Computed values

When YZn₂Ge₂ (No. 63) is calculated with DFT-r2SCAN, the ΔH_f is -0.4 eV atom⁻¹. We ran DFT-r2SCAN on Ta₂PtSiGe (No. 87) and found that its ΔH_f is -0.4 eV atom⁻¹. We ran DFT-r2SCAN on OsBe4Si (F-43m) and found that its ΔH_f is -0.4 eV atom⁻¹. When Hf4C2SiSn (P-6m2) is calculated with WC (remark: doubtful: it includes the strain energy of another functional's geometry), the ΔH_f is -0.8 eV atom⁻¹. We ran PBE0 on rock-salt TmAs (Fm-3m) and found that its ΔH_f is -1.7 eV atom⁻¹. Experimentally, it has a formation enthalpy of -72.8 kcal/mol (NaCl structure). We ran r²SCAN0 on Ba₂₄HgHf₅O₃₄(O₂) (No. 1) and found that its ΔH_f is -2.9 eV atom⁻¹. When zeta-MnZn₁₃ is calculated with DFT-HSE06 (remark: doubtful), the ΔH_f is 0.0 eV atom⁻¹. We ran r²SCAN+rVV10 on Li₂AuSb (No. 216) and found that its ΔH_f is -0.6 eV atom⁻¹. When Ba₂CuGa₅ (No. 63) is calculated with DFT-r2SCAN, the ΔH_f is -0.4 eV atom⁻¹. When BaSrAl₂F₁₀ (No. 5) is calculated with DFT-r2SCAN, the ΔH_f is -4.0 eV atom⁻¹. We ran DFT-r2SCAN on KLi6SbO6 (R-3m) and found that its ΔH_f is -2.0 eV atom⁻¹. When LiBiGe₃Te₅ (No. 160) is calculated with r²SCAN+D4, the ΔH_f is -0.2 eV atom⁻¹. We ran r²SCAN+U on Sr₃Mn₂TcO₉ (No. 164) and found that its ΔH_f is -2.5 eV atom⁻¹. We ran DFT-r2SCAN on Ca₃Ag (No. 221) and found that its ΔH_f is 0.0 eV atom⁻¹. We ran DFT-PBEsol on SnSb₃ (No. 139) and found that its ΔH_f is 0.0 eV atom⁻¹. When Sc₂TeS (No. 160) is calculated with PET-MAD-S 1.6 (machine-learned potential), the ΔH_f is -1.7 eV atom⁻¹. When LuTaO₄ (No. 12) is calculated with r²SCAN+D3(BJ)-ATM, the ΔH_f is -3.5 eV atom⁻¹. When CrMnAl₂ (No. 123) is calculated with PET-OMat-S (machine-learned potential), the ΔH_f is -0.1 eV atom⁻¹. We ran DFT-r2SCAN on Rb₂LaGaO₄ (No. 82) and found that its ΔH_f is -2.3 eV atom⁻¹. We ran AM05 on chalcopyrite CuBSe₂ and found that its ΔH_f is -0.1 eV atom⁻¹. When Pb₇CdTe₈ (No. 47) is calculated with DFT-PBEsol, the ΔH_f is -0.4 eV atom⁻¹. We ran r²SCAN+U on La₂ScVO₆ (No. 14) and found that its ΔH_f is -3.6 eV atom⁻¹. When Cu₅Au₂Ga (No. 139) is calculated with DFT-r2SCAN, the ΔH_f is -0.1 eV atom⁻¹. We ran TM on Nb₄MoWC₂N₄ (No. 8) and found that its ΔH_f is -0.8 eV atom⁻¹. When Ba₂Pt₄Sn₃Bi (No. 115) is calculated with DFT-PBEsol, the ΔH_f is -0.8 eV atom⁻¹. When Co₇Ir (No. 225) is calculated with DFT-r2SCAN, the ΔH_f is 0.0 eV atom⁻¹. We ran PET-OMat-S (machine-learned potential) on Ga4Al3P6As (R3m) and found that its ΔH_f is -0.5 eV atom⁻¹. When Co₃Ni (No. 123) is calculated with rMS-RPBEl (remark: doubtful: it includes the strain energy of another functional's geometry), the ΔH_f is 0.0 eV atom⁻¹. We ran r²SCAN+rVV10 on In₅Te₆ (No. 12) and found that its ΔH_f is -0.4 eV atom⁻¹. We ran DFT-r2SCAN on FeSi-type PtAl and found that its ΔH_f is -1.1 eV atom⁻¹. In experiments on PtAl (P213), the formation enthalpy is -199.9 kJ/mol (quoted from the de Boer and Pretorius compilations). When MoCoNi₂ (No. 63) is calculated with DFT-r2SCAN, the ΔH_f is 0.0 eV atom⁻¹. When PrSbO₄ (No. 14) is calculated with r²SCAN+rVV10, the ΔH_f is -2.6 eV atom⁻¹.